Computed values

Cs4NaGdTe4 (I-4) by DFT-PBE -> ΔHf -1.12 eV per atom
orthorhombic TiCu (Pmma, #51) by SevenNet-0 (machine-learned potential) (remark: doubtful: it relaxed to a cell whose proportions differ from the given one's by over 8%) -> ΔHf -0.11 eV per atom [lab value: TiCu (P4/nmm): formation enthalpy -22.2 kJ/mol (powder, calorimetry)]
tetragonal RhNiAg2 (P4/mmm, #123) by DFT-PBEsol -> ΔHf 0.32 eV per atom
L12 scandium trialuminide (Pm-3m, #221) by SevenNet-0 (machine-learned potential) -> ΔHf -0.46 eV per atom [lab value: formation enthalpy -174 kJ/mol (L12 ordered cubic, 300 K)]
Mn3Co3Ni2N2 (P4mm) by DFT-PBEsol -> ΔHf -0.12 eV per atom
hexagonal ordered Mg0.5Zn0.5O (P-6m2, #187) by DFT-PBEsol -> ΔHf -2.10 eV per atom
orthorhombic strontium niobium oxynitride (SrNbO2N) (Ima2, #46) by DFT-HSE06 -> ΔHf -2.36 eV per atom
monoclinic Ba2PbPoO6 (C2/m, #12) by DFT-HSE06 -> ΔHf -1.73 eV per atom
rhombohedral cesium trifluorozincate (CsZnF3) (R-3m, #166) by DFT-PBE -> ΔHf -2.51 eV per atom
tetragonal Rb5Cd2As3 (I4/mmm, #139) by DFT-r2SCAN -> ΔHf -0.31 eV per atom
tetragonal CaBe2GeSi (P4/nmm, #129) by DFT-PBE -> ΔHf -0.26 eV per atom
PaAu2Pb (Fm-3m) by DFT-PBE -> ΔHf -0.29 eV per atom